In the laboratory, TaSnSe2 (P63/mmc, 8 atoms per cell, powder X-ray diffraction) shows a conventional cell volume of 186.2 Å³.
According to lab measurements, ZnHg(CNS)4 (I-4, 28 atoms per cell) has a conventional cell volume of 545.1 Å³.
In the laboratory, CeH3C3O6 (R3m, hexagonal axes, Z = 3, 296 K, diffraction) shows a conventional cell volume of 409 Å³.
In the laboratory, Yb2CdS4 (Fd-3m, 56 atoms per cell, X-ray powder diffraction) shows a conventional cell volume of 1352 Å³.
According to lab measurements, CuH6SO7 (Cc, 60 atoms per cell, diffraction) has a conventional cell volume of 530.8 Å³.
According to lab measurements, NaSe2 (I-42d, 48 atoms per cell, diffraction) has a conventional cell volume of 1269 Å³.
In the laboratory, Ba3Dy2P4S16 (Pbcn, Z = 4, 293 K, diffraction) shows a conventional cell volume of 2472 Å³.
According to lab measurements, Ba (bcc, Im-3m, 2 atoms per cell, 298 K) has a conventional cell volume of 126.5 Å³.
In the laboratory, CeB6 (Pm-3m, 7 atoms per cell, polycrystal) shows a conventional cell volume of 71.05 Å³.
According to lab measurements, Sc2MnS4 (Fd-3m, 56 atoms per cell, diffraction) has a conventional cell volume of 1193 Å³.
According to lab measurements, C6H6CdCl2O7 (C2/c, Z = 4, 293 K, diffraction) has a conventional cell volume of 1009 Å³.
According to lab measurements, PuBi (NaCl type, Fm-3m, Z = 4, X-ray diffraction) has a conventional cell volume of 256 Å³.